DFT results

* cubic Zn4OS3 (P-43m): HSE06 hybrid DFT lattice thermal conductivity in its best direction at 300 K by the Boltzmann equation in HSE06 21.01 W/(m K)
* tetragonal CaLa2Au3 (P4/mmm): r2SCAN meta-GGA plasma frequency 4.76 eV, rms Fermi velocity 5.78 ×10⁵ m/s, resistivity times mean free path 13.2 ×10⁻¹⁶ Ω m², lowest plasma frequency 4.02 eV, highest plasma frequency 5.09 eV, resistivity times mean free path along best axis 11.5 ×10⁻¹⁶ Ω m²
* tetragonal Mg12RhIn3 (P4/mmm): r2SCAN meta-GGA interband ε2 (3 eV) 7.9, interband ε2 (5 eV) 1.7
* trigonal In6N4PAs (P3m1), (0001)-plane biaxial strain: +1%: mBEEF mean in-plane stress, positive in tension 1.595 GPa
* BaSrDyBiO6 (F-43m): r2SCAN meta-GGA (remark: 4f moments left out) net moment 0.0 μB/atom
* Pt(110)/Ti2Se(100) stack: r2SCAN+rVV10 work of separation 5.15 J/m², shortest distance across 2.40 Å, contact potential 1.59 eV
* hexagonal NiPtGa (P63/mmc): r2SCAN meta-GGA colour CIELAB (L*) 80, colour CIELAB (a*) -2, colour CIELAB (b*) 5, colour CIELAB (C*) 5
* Li2CoO3 (C2/m): r2SCAN+U net moment 0.0 μB/atom
* orthorhombic K2PO3F(101) (Pnma), 2 O termination above K, from the bulk band edges: r2SCAN meta-GGA surface ionization energy 5.9 eV
* tetragonal Y2Ti2O5S2(101) (I4/mmm), 11.1 Å thick film: HSE06 hybrid DFT surface electron affinity 3.2 eV
* Cd(0001)/MgSiN2(100) (β-NaFeO2 type) interface: r2SCAN+rVV10 with HSE06 band edges electron barrier 3.40 eV
* tetragonal Na2ZnGe2Se6 (I4/mcm): r2SCAN+rVV10 shifted to the HSE06 gap computed onset above band gap 0.63 eV, onset of direct absorption at 10 per μm 3.09 eV, direct absorption at 589 nm 0.00 per μm, efficiency of an ideal solar cell 0.5 μm thick by direct absorption 6.0 %
* triclinic BeAl2SiO6 (P-1), temperature: 300: Boltzmann equation in r2SCAN mean lattice thermal conductivity at 300 K by the Boltzmann equation in r2SCAN 30.42 W/(m K), lattice thermal conductivity in r2SCAN at 300 K in the worst direction 24.7 W/(m K), ratio of the best direction's lattice thermal conductivity to the worst's at 300 K by the Boltzmann equation in r2SCAN 1.38, mean width of the phonons, as a share of their frequency, at 300 K by the Boltzmann equation in r2SCAN 0.64 %, share of the lattice thermal conductivity that is tunnelling between modes at 300 K by the Boltzmann equation in r2SCAN 1.96 %
* rhombohedral Sc8ZrN6 (R-3), pressure: 3 GPa: HSE12s computed band gap 0.0 eV
* monoclinic VRh (P2/m), (001)-plane biaxial strain: -1%: PET-OMat-S (machine-learned potential) (remark: without LO-TO splitting) top optical phonon 290 cm-1
* rhombohedral ordered Mg0.4Hg0.6Se0.6Te0.4 (R3m): PET-OMAD-S+D3(BJ) (machine-learned potential) (remark: without LO-TO splitting) top optical phonon 311 cm-1
* monoclinic Cu2HgSiTeS3 (Cm): r2SCAN+SOC (remark: The undoped crystal's own electrons and holes change the coefficient by 10 μV/K or more up to 10¹⁸ per cm³ at 600 K and up to 10¹⁹ at 900 K, and the second set's often at heavier doping and lower temperature too. Those values, of which some even have their sign reversed, hang on the gap, and on giving electrons and holes the same relaxation time. r2SCAN usually makes a gap too narrow. HSE06 gives these bands a gap of 1.21 eV) undoped carriers of each sign (300 K) 6.5e+14 per cm³, undoped carriers of each sign (600 K) 3.8e+17 per cm³, undoped carriers of each sign (900 K) 4.5e+18 per cm³
* rhombohedral KNdS2 (R-3m): HSE06 hybrid DFT (remark: 4f levels left out) computed least direct gap 3.65 eV
* monoclinic FePS (P21/c), V_P defect, at the defect's most favorable μ limit: r2SCAN with HSE06 band edges (remark: further charges may be stable) formation energy with Fermi level at valence band top (charge 0) 2.65 eV, formation energy with Fermi level at valence band top (charge -1) 3.31 eV, formation energy with Fermi level at valence band top (charge -2) 4.69 eV, formation energy with Fermi level at valence band top (charge -3) 6.27 eV
* Hf3Nb2C3N2 (I4/mmm): MACE-MPA-0 (machine-learned potential) (remark: without LO-TO splitting) top optical phonon 572 cm-1
* Cd4TeSe2S (I-42m), electrons: r2SCAN+SOC Seebeck coefficient at 900 K (doping 1e+18 per cm³) -361 μV/K, Seebeck coefficient at 900 K (doping 1e+19 per cm³) -180 μV/K, Seebeck coefficient at 900 K (doping 1e+20 per cm³) -63 μV/K
* SrPtGa2Ge (Imm2): r2SCAN meta-GGA energy of formation -0.6 eV/atom
* orthorhombic Lu2Nb4Ga3C3 (Cmcm): r2SCAN meta-GGA energy of formation -0.7 eV/atom
* Bi1.867Ga0.133Te3 (R-3m), random alloy: HSE06 hybrid DFT computed band gap 1.0 eV
* tetragonal KAgF4 (I4/mcm): r2SCAN meta-GGA mean on site force constant (K) 49 N/m, mean on site force constant (Ag) 497 N/m, mean on site force constant (F) 123 N/m
* Rb2K2BeAs2 (R-3m): HISS (remark: doubtful) hole mass (harmonic mean over directions) 1.754 m_e
* triclinic Tl2U3WO12 (P-1): r2SCAN+U energy of formation -2.7 eV/atom
* Tl2Ag2Se3S (C2): r2SCAN+rVV10 band centre from the Fermi level (filled shells, Se 4p) -2.75 eV, electrons per atom (filled shells, S 3p) 4.7, band centre from the Fermi level (filled shells, S 3p) -3.05 eV
* orthorhombic SnO2 (Pbcn): r2SCAN meta-GGA bulk over shear modulus 2.03, longitudinal sound speed 6.83 km/s, transverse sound speed 3.72 km/s, mean sound speed 4.15 km/s, Debye temperature 540 K, minimum lattice thermal conductivity 1.5 W/(m K); vs observed: SnO2 (P42/mnm): mean speed of sound 4.184 km/s (polycrystal, ultrasonic); SnO2 (rutile, P42/mnm): longitudinal speed of sound 7.02 km/s, transverse speed of sound 3.84 km/s, Debye temperature 563 K
* hexagonal MgCu5 (P-62m): r2SCAN meta-GGA bulk modulus 115 GPa
* LiYbPd2Sn4 (Amm2): r2SCAN meta-GGA states at Fermi level with spin-orbit coupling 0.82 per eV per atom
* tetragonal NbPd8 (I4/mmm): r2SCAN meta-GGA bulk modulus 196 GPa